DFT results

| Crystal | Symmetry | Theory | TD [K] | experiment |
|---|---|---|---|---|
| spinel CdCr2Se4 | Fd-3m | hybrid DFT (HSE06) | 271 | Debye temperature = 237 K (polycrystal, calorimetric, low-temperature heat capacity) |
| Mg2Pb | Fm-3m | PBE0 | 271 | Debye temperature = 244 K |